With r2SCAN+DMFT at 600 K with a fixed double counting, paramagnetic, we obtain for CoSi (P21/c) (double counting: fixed, bands: r2scan, kelvin: 600) a paramagnetic DMFT band gap of 0.0 eV, a correlation-induced mass enhancement calculated with DMFT of 1.23, a Sommerfeld constant per formula unit calculated within DMFT of 0.6 mJ/(mol K²), a largest dynamically screened local magnetic moment along a single axis in the paramagnetic phase (DMFT) of 0.07 μ_B and a max. local √⟨m_z²⟩ (DMFT) of 1.28 μ_B. When CoSi (P213) is measured, the Sommerfeld coefficient is 1 mJ/(mol K²) (at a low temperature, from the heat capacity, on a single crystal).